| Formula | Space group | Case | Method | Result | measured |
|---|---|---|---|---|---|
| Ca<sub>2</sub>Mg<sub>3</sub>Cu<sub>2</sub> | C2/m | - | r²SCAN | compression modulus 42 GPa | - |
| AuP<sub>2</sub> | C2/c | - | r²SCAN | bare Drude plasma energy 4.30 eV; minimum unscreened ħω_p over polarizations 3.25 eV; lowest volume plasmon energy E<sub>p</sub> 17.25 eV; solar absorptance α<sub>s</sub> (opaque) 53 %; VLT (10 nm film) 36 %; hyperbolic bandwidth 0.10 eV | - |
| RuGe<sub>2</sub> | C2/m | - | LDA | electronic density of states near the Fermi level (within about 0.2 eV) 0.246 states/eV per atom | - |
| SmRh<sub>3</sub>Si<sub>2</sub> | P6/mmm | - | r²SCAN | electric field gradient (EFG) V<sub>zz</sub> at rhodium nuclei 4.02 ×10²¹ V/m²; quadrupole asymmetry parameter for rhodium 0.20; electric field gradient (EFG) V<sub>zz</sub> at silicon nuclei -3.75 ×10²¹ V/m²; quadrupole asymmetry parameter for silicon 0.00 | - |
| Ti2AlN | P63/mmc | +0.75% biaxial strain in the (11-20) plane | r²SCAN | a-axis lattice constant 2.995 Å; c 13.71 Å; crystallographic density D<sub>x</sub> 4.285 g/cm³; mean nearest-neighbour (NN) spacing 2.271 Å; d<sub>min</sub>(Al–first shell) 2.838 Å; distance from Al to its farthest first-shell neighbor 2.995 Å | unstrained Ti2AlN (H phase, P63/mmc): density = 4.31 g/cm³ (298 K, from X-ray lattice parameters); unstrained Ti2AlN (P63/mmc): a = 2.989, c = 13.615 Å (powder, XRD) |
| RaUSi<sub>2</sub>O<sub>8</sub> | Cmcm | - | r2SCAN shifted to the HSE06 gap | optical absorption edge at 1 μm⁻¹ (direct transitions only) 4.91 eV; theoretical energy difference ΔE (absorption onset minus band gap) 0.30 eV; optical absorption edge at 10 μm⁻¹ (direct transitions only) 5.38 eV; absorption coefficient at 589 nm from direct transitions 0.00 per μm; ideal solar cell efficiency for a 0.5 μm thick absorber with direct absorption only 0.0 % | - |
| Na<sub>2</sub>Ca<sub>3</sub>Br<sub>8</sub> | C2/m | - | r2SCAN+rVV10 | mean Bader atomic volume of sodium 10.0 Å^3; mean Bader atomic volume of calcium 13.6 Å^3; mean Bader atomic volume of bromine 42.7 Å^3 | - |
| Ag<sub>2</sub>PdO<sub>2</sub> | Immm | - | rVV10 | formation energy -0.3 eV/atom | - |
| Zn<sub>4</sub>Ga<sub>2</sub>N | I4<sub>1</sub>/amd | - | PET-MAD-S 1.6 (machine-learned potential) | minimum optical phonon frequency ω<sub>min</sub> at the Γ point (imaginary modes negative) -81.27 cm-1 | - |
| MgGa<sub>2</sub>O<sub>4</sub> (magnesium gallate) | Cm | - | r²SCAN | hole eff. mass (5° from bc-plane normal) 3.1 mₑ; b-axis hole effective mass 7.7 mₑ; hole mass 5° off the c-axis 16 mₑ | - |
| Zr<sub>2</sub>AsP | P6<sub>3</sub>/mmc | - | r²SCAN | partial DOS of Zr 4d states at E<sub>F</sub> per eV and Zr atom 0.47; partial DOS of As 4s states at E<sub>F</sub> per eV and As atom 0.005; partial DOS of As 4p states at E<sub>F</sub> per eV and As atom 0.044; partial DOS of P 3p states at E<sub>F</sub> per eV and P atom 0.030 | - |
| BaPb<sub>2</sub>GeCl<sub>8</sub> | P2/m | - | r2SCAN+rVV10 shifted to the HSE06 gap | optical absorption edge at 1 μm⁻¹ (direct transitions only) 4.40 eV; theoretical energy difference ΔE (absorption onset minus band gap) 0.15 eV; optical absorption edge at 10 μm⁻¹ (direct transitions only) 4.74 eV; absorption coefficient at 589 nm from direct transitions 0.00 per μm; ideal solar cell efficiency for a 0.5 μm thick absorber with direct absorption only 0.0 % | - |